DFT results

* WS2 (tungsten(IV) sulfide) (P-6m2, #187), under an applied pressure of 4.5 GPa: rVV10 volume per atom 18.7 Å3/atom [experiment: WS2 (R3m) at ambient pressure: volume 17.74 Å³/atom (diffraction)]
* YGaN2 (P3m1, #156), under an applied pressure of 3 GPa: r2SCAN meta-GGA volume per atom 14.5 Å3/atom
* InGa3P3Sb (R3m): MACE-MPA-0 (machine-learned potential) volume per atom 24.1 Å3/atom
* Hf3NiRh2Ga3 (P-62m, #189): r2SCAN meta-GGA volume per atom 16.1 Å3/atom
* La2Ni2Ru (C2/c, #15): r2SCAN meta-GGA volume per atom 19.9 Å3/atom
* cubic niobium stannide: vdW-DF-cx volume per atom 18.2 Å3/atom [experiment: volume 18.64 Å³/atom (diffraction)]
* MgAl2Si6O16 (P1, #1): r2SCAN meta-GGA volume per atom 13.7 Å3/atom
* Fe8Al4C (Pmm2, #25): r2SCAN meta-GGA volume per atom 12.0 Å3/atom